First-principles data

* Cr(NH2)2 (C2/c, #15): r2SCAN+rVV10 ρ_calc 2.41 g/cm^3, formation energy ΔE_cp relative to the most competing phases 110 meV/atom, cohesive energy 3.61 eV/atom
* FeMoCl6 (R3, #146): r2SCAN+U+rVV10 cell volume per atom 23.7 Å^3/atom
* NiAg3 (P-6m2, #187): revPBE DOS near E_F (about ±0.2 eV) 0.582 states/eV per atom, mean Fermi speed 5.257 10⁵ m/s, spin polarisation near the Fermi level -27.18 %
* face-centered cubic aluminium: GGA-PBE DOS near E_F (about ±0.2 eV) 0.383 states/eV per atom, mean Fermi speed 14.92 10⁵ m/s, orientationally averaged unscreened plasma frequency 12.45 eV, directionally averaged resistivity–mean free path product 5.009 10⁻¹⁶ Ω m² [experiment: plasma energy 14.75 eV (fcc, optical), product of resistivity and mean free path 7.6 10⁻¹⁶ Ω m² (single crystal, by Fuchs' model, residual resistivity against thickness)]
* BaGe3Te4 (R-3m): r2SCAN+rVV10 ρ_calc 5.98 g/cm^3, formation energy ΔE_cp relative to the most competing phases 154 meV/atom, cohesive energy 3.50 eV/atom
* AgRhRuBr6 (Fdd2): HSE calculated lowest direct bandgap 1.60 eV
* KBa2CoO5 (P-1, #2): r2SCAN+U largest site-resolved magnetic moment 2.93 Bohr magnetons, saturation magnetization 0.37 T
* K2TiF6 (P63mc): r²SCAN net magnetization 0.00 μ_B/atom
* BaBiTeS2 (P21, #4): r2SCAN+rVV10 ρ_calc 5.96 g/cm^3, formation energy ΔE_cp relative to the most competing phases 63 meV/atom, cohesive energy 3.83 eV/atom, Fermi-level density of states 0.22 per eV per atom
* cubic antiperovskite K3BrO, in the unit cell of K3AuO: GLLB-SC (remark: doubtful) hole effective mass (harmonic mean over directions) 2.036 m_0
* MoAu2 (P6/mmm, #191): r²SCAN ρ_calc 15.83 g/cm^3, formation energy ΔE_cp relative to the most competing phases 316 meV/atom, cohesive energy 3.82 eV/atom, Fermi-level density of states 0.36 per eV per atom
* NH4(Cl2)2Cl (I-42m, #121): optB86b-vdW ρ_calc 1.69 g/cm^3, formation energy ΔE_cp relative to the most competing phases 82 meV/atom
* GaAl2P2N (Cm, #8): GGA-PBEsol hole effective mass (harmonic mean over directions) 0.470 m_0, Hill-averaged shear modulus G_H 59.72 GPa, isotropic Young's modulus in the Voigt–Reuss–Hill (VRH) scheme 151.6 GPa, polycrystalline Poisson's ratio ν (Hill average) 0.269, empirical-model Hv 9.017 GPa
* BiAsBr5Cl (P-1, #2): r2SCAN+D4 enthalpy of formation -0.70 eV/atom
* magnesium ferrite (MgFe2O4) (Cmcm, #63): r2SCAN+rVV10 ρ_calc 4.95 g/cm^3, formation energy ΔE_cp relative to the most competing phases 107 meV/atom, cohesive energy 5.31 eV/atom [experiment: MgFe2O4 (spinel, Fd-3m): density 4.52 g/cm³ (X-ray density)]
* tolovkite (IrSbS) (P213): vdW-DF3-opt2 cell volume per atom 18.7 Å^3/atom [experiment: IrSbS (Pca21): volume 18.23 Å³/atom (diffraction)]
* rubidium iron molybdate (RbFeMo2O8) (P-3, #147): r2SCAN+U ρ_calc 3.72 g/cm^3, formation energy ΔE_cp relative to the most competing phases -12 meV/atom
* AlBAs2 (P-4m2): PET-OMat-S (machine-learned potential) cell volume per atom 18.6 Å^3/atom
* Ba2PI (R-3m, #166): r²SCAN ρ_calc 4.40 g/cm^3, formation energy ΔE_cp relative to the most competing phases -89 meV/atom, cohesive energy 3.89 eV/atom [experiment: density 4.48 g/cm³ (anti-α-NaFeO2 type)]
* MoBe3B2 (P6/mmm, #191): a learned potential, which relaxed it where DFT didn't equilibrium volume predicted by a machine-learned interatomic potential 8.00 Å^3/atom, ΔE_f (MLIP-only relaxation) -0.074 eV/atom, ML-potential energy above competing phases at the potential's own optimised structure 153 meV/atom
* EuAgP (P63/mmc): GGA-PBE enthalpy of formation -0.80 eV/atom
* InAlN2 (R-3m, #166), +2% isotropic strain within the (0001) plane: PET-OMat-S (machine-learned potential) cell volume per atom 11.1 Å^3/atom
* Co3GaSnS2 (R-3m, #166): GGA-PBE net magnetization 0.00 μ_B/atom
* Sn4SbAs3 (Pm-3m, #221): GGA-PBEsol (remark: doubtful) Debye temperature Θ_D from the average sound velocity 252.3 K